Simulation summary

tetragonal NiTiY in P4/nmm by r2SCAN, harmonic, at constant volume → harmonic heat capacity at 298 K by r2SCAN 70.5 J/(mol K)
hexagonal NbYB4 in P6/mmm by r2SCAN, harmonic, at constant volume → harmonic heat capacity at 298 K by r2SCAN 97.8 J/(mol K)
rhombohedral La2TeI2 in R-3m by r2SCAN+rVV10, harmonic, at constant volume → harmonic heat capacity at 298 K by r2SCAN 122.0 J/(mol K)
orthorhombic B6P in Cmce by r2SCAN, harmonic, at constant volume → harmonic heat capacity at 298 K by r2SCAN 79.1 J/(mol K)
tetragonal Al2GaMn in I4/mmm by r2SCAN, harmonic, at constant volume → harmonic heat capacity at 298 K by r2SCAN 90.8 J/(mol K)
orthorhombic Al2SiO5 in Imm2 by r2SCAN, harmonic, at constant volume → harmonic heat capacity at 298 K by r2SCAN 121.6 J/(mol K); vs measured: Al2SiO5 (Pnma): heat capacity 123.7 J/(mol K) (298.15 K, evaluated compilation)
hexagonal Ta3Lu2N4 in P63/mmc by r2SCAN, harmonic, at constant volume → harmonic heat capacity at 298 K by r2SCAN 177.3 J/(mol K)
monoclinic ordered CuInSe0.5S1.5 in C2 by r2SCAN, harmonic, at constant volume → harmonic heat capacity at 298 K by r2SCAN 92.4 J/(mol K)
rhombohedral Mg2NCl in R-3m by r2SCAN, harmonic, at constant volume → harmonic heat capacity at 298 K by r2SCAN 81.6 J/(mol K)
Hf3B2Te in P63/mmc by r2SCAN, harmonic, at constant volume → harmonic heat capacity at 298 K by r2SCAN 126.6 J/(mol K)
rhombohedral ZrAg2TeO6 in R-3, element: Zr by r2SCAN, harmonic, at constant volume → harmonic heat capacity at 298 K by r2SCAN 200 J/(mol K)
tetragonal ordered MgSe0.5S0.5 in P-4m2 by r2SCAN, harmonic, at constant volume → harmonic heat capacity at 298 K by r2SCAN 44.8 J/(mol K)
triclinic Y16SiC7S8 in P-1 by r2SCAN, harmonic, at constant volume → harmonic heat capacity at 298 K by r2SCAN 704 J/(mol K)
orthorhombic Ru7TiO16 in Immm by r2SCAN, harmonic, at constant volume → harmonic heat capacity at 298 K by r2SCAN 439 J/(mol K)
Mg2P2O6·10H2O in Cm by r2SCAN+rVV10, harmonic, at constant volume → harmonic heat capacity at 298 K by r2SCAN 496 J/(mol K)
Dy3NpO8 in I4/mmm by r2SCAN, harmonic, at constant volume → harmonic heat capacity at 298 K by r2SCAN 238 J/(mol K)
tetragonal AlBeHgCuTe4 in I-4 by r2SCAN, harmonic, at constant volume → harmonic heat capacity at 298 K by r2SCAN 185.6 J/(mol K)
cubic ordered Mg0.75Hg0.25Te in P-43m by r2SCAN+rVV10, harmonic, at constant volume → harmonic heat capacity at 298 K by r2SCAN 47.4 J/(mol K)
rhombohedral AlGa4Cu3V12N4 in R3 by r2SCAN, harmonic, at constant volume → harmonic heat capacity at 298 K by r2SCAN 497 J/(mol K)
tetragonal SnZnCu2S4 in I-42m by r2SCAN, harmonic, at constant volume → harmonic heat capacity at 298 K by r2SCAN 181.6 J/(mol K); vs measured: SnZnCu2S4 (I-4): heat capacity 190 J/(mol K) (polycrystal, 295 K, relaxation calorimetry)
orthorhombic Pd3Cs2S4 in Fmmm by r2SCAN, harmonic, at constant volume → harmonic heat capacity at 298 K by r2SCAN 207.9 J/(mol K)
hexagonal Nb2TaC3 in P63/mmc by r2SCAN, harmonic, at constant volume → harmonic heat capacity at 298 K by r2SCAN 109.8 J/(mol K)
cubic Mg23Tb6 in Fm-3m by r2SCAN, harmonic, at constant volume → harmonic heat capacity at 298 K by r2SCAN 679 J/(mol K)
tetragonal Zr3Mg2N5 in I4/mmm by r2SCAN, harmonic, at constant volume → harmonic heat capacity at 298 K by r2SCAN 192 J/(mol K)
orthorhombic MoScSi in Pnma by r2SCAN, harmonic, at constant volume → harmonic heat capacity at 298 K by r2SCAN 66.0 J/(mol K)
tetragonal AuPd2Fe in P4/mmm by r2SCAN, harmonic, at constant volume → harmonic heat capacity at 298 K by r2SCAN 95.6 J/(mol K)
monoclinic HfPrF7 in P21 by r2SCAN, harmonic, at constant volume → harmonic heat capacity at 298 K by r2SCAN 193.5 J/(mol K)
cubic Cu2Ti4O in Fd-3m by r2SCAN, harmonic, at constant volume → harmonic heat capacity at 298 K by r2SCAN 153.3 J/(mol K)
orthorhombic Ni2FeMnB4 in Imm2 by r2SCAN, harmonic, at constant volume → harmonic heat capacity at 298 K by r2SCAN 144.0 J/(mol K)
cubic Cu8Si in Fm-3m by r2SCAN, harmonic, at constant volume → harmonic heat capacity at 298 K by r2SCAN 210.6 J/(mol K)
Zn2Co3IrS8 in P-43m by r2SCAN, harmonic, at constant volume → harmonic heat capacity at 298 K by r2SCAN 301 J/(mol K)
Cu3Sn in P63/mmc by r2SCAN, harmonic, at constant volume → harmonic heat capacity at 298 K by r2SCAN 96.0 J/(mol K); vs measured: Cu3Sn (phase not stated): heat capacity 101 J/(mol K) (298 K)